{"formula": "rhombohedral BeHgZn2S4", "sg": "R3m, No. 160", "case": "+1.5% uniaxial strain along [1-100]", "xc": "r2SCAN", "lattice constant a [Å]": 3.821, "cell parameter along the c axis [Å]": 37.94, "D_calc [g/cm³]": 4.918, "average nearest-neighbor distance ⟨d_NN⟩ [Å]": 2.266, "shortest S–X distance (X in the first shell) [Å]": 2.078, "distance from sulfur to the furthest atom in its first coordination sphere [Å]": 2.529}
{"formula": "CaMg2Zn9", "sg": "R-3m", "xc": "r2SCAN", "root mean square electron velocity on the Fermi surface [×10⁶ m/s]": 0.79, "logarithmic moment ω_ln of the Eliashberg function [meV]": 15, "Allen–Dynes root-mean-square phonon frequency ω_2 [meV]": 18, "electron-phonon coupling constant λ times mean square phonon energy [meV²]": 110, "median phonon energy weighted by α²F(ω)/ω [meV]": 15, "phonon cutoff energy [meV]": 33}
{"formula": "tetragonal YCo4Si2", "sg": "P42/mnm, No. 136", "xc": "r2SCAN", "average volume per atom [A^3/atom]": 13.3}
{"formula": "β-tungsten", "xc": "PET-OMAD-S (machine-learned potential)", "average volume per atom [A^3/atom]": 15.9, "experimental value": "volume 16.42 Å³/atom (diffraction)"}
{"formula": "tetragonal MnFeCo2", "sg": "P4/nmm, No. 129", "xc": "r2SCAN", "transport spin polarisation P_t (negative for minority spin) [%]": 0.00, "minimum plasma energy ħω_p over all directions [eV]": 0.49, "ω_p (maximum over directions) [eV]": 4.52, "resistivity × mean free path (ρλ) [10⁻¹⁶ Ω m²]": 16.9, "ρλ along the best axis [10⁻¹⁶ Ω m²]": 11.4, "ρλ along the worst axis [10⁻¹⁶ Ω m²]": 718.2}
{"formula": "tetragonal Sr2CaZn", "sg": "P4mm, No. 99", "xc": "r2SCAN", "average Bader volume of Sr [Å³]": 36.7, "average Bader volume of Ca [Å³]": 32.8, "average Bader volume of Zn [Å³]": 49.2}
{"formula": "rhombohedral Ni3Sn4", "sg": "R-3m, No. 166", "xc": "r2SCAN", "elastic constant C11 [GPa]": 175, "elastic constant C12 [GPa]": 91.1, "elastic constant C13 [GPa]": 72.3, "elastic constant C33 [GPa]": 184, "elastic constant C44 [GPa]": 68.8, "elastic constant C14 [GPa]": -0.4}
{"formula": "mottramite (lead copper vanadate hydroxide)", "xc": "r2SCAN", "bulk-to-shear modulus ratio": 2.41, "longitudinal sound velocity v_L [km s⁻¹]": 4.50, "v_t [km s⁻¹]": 2.33, "average elastic wave velocity v_m [km s⁻¹]": 2.60, "Debye temperature T_D [K]": 339, "amorphous limit of the lattice thermal conductivity [W/m·K]": 0.97}
{"formula": "orthorhombic K2Fe(SO4)F3(100)", "sg": "Pbcn, No. 60", "case": "K-terminated, with F beneath, from the bulk band edges", "xc": "r²SCAN+U", "CBM depth below vacuum [eV]": 3.22}
{"formula": "trigonal GaBAs2", "sg": "P3m1, No. 156", "xc": "PET-OMAD-S+D3(BJ) (machine-learned potential)", "lattice thermal conductivity (κ_xx + κ_yy + κ_zz)/3 at 300 K [W/m·K]": 37.84, "lattice thermal conductivity perpendicular to the c axis at 300 K [W/m·K]": 42.14, "c-axis phonon thermal conductivity κ_ph at T = 300 K [W/m·K]": 29.24, "mean κ_lat of the monoisotopic crystal at T = 300 K [W/m·K]": 38.51}
{"formula": "monoclinic ZrGe2F8", "sg": "C2/m, No. 12", "xc": "r²SCAN+rVV10", "hole density-of-states effective mass [m₀]": 4.7, "N_V (300 K) [per cm³]": 2.5e+20, "energy separation between the two highest valence bands [eV]": 0.43}
{"formula": "Y5S6", "sg": "C2/m", "xc": "r2SCAN", "modulus of rigidity (G) [GPa]": 49.7, "elastic modulus (E) [GPa]": 123, "ν": 0.24, "D_calc [g/cm³]": 4.21, "inverse volume compressibility [GPa]": 78.2, "universal anisotropy index (5G_V/G_R + K_V/K_R − 6)": 0.93}
{"formula": "cubic LaZn (110) grown on hexagonal ruthenium (0001), coincidence cell 4", "xc": "r²SCAN+rVV10", "W_sep [J m⁻²]": 3.50, "d_min (film–substrate) [Å]": 2.53, "V_CPD [eV]": -1.93}
{"formula": "tetragonal HfPt5Ge", "sg": "P4/mmm, No. 123", "xc": "r2SCAN", "electron occupation of the 5d subshell per hafnium atom": 2.9, "hafnium 5d band centre (filled states only, Fermi level at zero) [eV]": -4.48, "electron occupation of the 5d subshell per platinum atom": 9.0, "platinum 5d band centre (filled states only, Fermi level at zero) [eV]": -4.22, "electron occupation of the 4s subshell per germanium atom": 1.4, "germanium 4s band centre (filled states only, Fermi level at zero) [eV]": -10.64}
{"formula": "orthorhombic ZrTiSiGe", "sg": "Pmmm, No. 47", "xc": "r2SCAN", "average volume per atom [A^3/atom]": 17.1}
{"formula": "monoclinic PtAgAu", "sg": "C2/m, No. 12", "xc": "r2SCAN", "width of the hyperbolic region [eV]": 0.00, "mean interband ε″ (800–2500 nm)": 29}
{"formula": "In5Ga3Te4Se4", "sg": "Pm", "case": "Br substituting for Te (site 4 of 4), 1 in 8", "xc": "HSE03", "computed gap between the highest occupied and lowest unoccupied levels [eV]": 0.000}
{"formula": "NiCu5", "sg": "C2/m", "xc": "r2SCAN", "nearest-neighbour Cu–Cu distance [Å]": 2.50, "shortest Ni–Cu distance [Å]": 2.51}
{"formula": "YNi2Ge2", "sg": "Fmmm", "xc": "PBEsol", "D_calc [g/cm³]": 7.475, "average nearest-neighbor distance ⟨d_NN⟩ [Å]": 2.480, "avg. distance from Ni to its 4 NNs [Å]": 2.325}
{"formula": "monoclinic MnCrGeF6", "sg": "Cc, No. 9", "xc": "r²SCAN+U", "energy above the hull (EAH) [meV atom⁻¹]": 163, "D_calc [g/cm³]": 3.48}
{"formula": "Er2RuIn", "sg": "P4/mmm", "xc": "r2SCAN", "ρλ along the worst axis [×10⁻¹⁶ Ω m²]": 21.0}
{"formula": "MgTe2O5", "sg": "Pbcn", "case": "Mg on Te's site", "xc": "DD-RSH-CAM", "(−1/−2) defect level above the top of the valence band [eV]": 1.69, "(−1/−2) defect level below the bottom of the conduction band [eV]": 2.56}
{"formula": "RuRh4Pt4", "sg": "I4/mmm", "xc": "r2SCAN", "Drude plasma energy ħΩ_p [eV]": 6.08, "root mean square (RMS) electron velocity on the Fermi surface [×10⁵ m/s]": 3.80, "ρ_0 × λ [×10⁻¹⁶ Ω m²]": 5.58, "smallest intraband plasma frequency [eV]": 6.02, "Drude plasma energy (maximum over directions) [eV]": 6.19, "electrical resistivity times electron mean free path (ρ·λ) for transport along the best axis [×10⁻¹⁶ Ω m²]": 5.19}
{"formula": "orthorhombic SrCaPdGa", "sg": "Amm2, No. 38", "xc": "r2SCAN", "Re(ε) at 633 nm": -6.5, "imaginary permittivity ε″ at 633 nm": 10}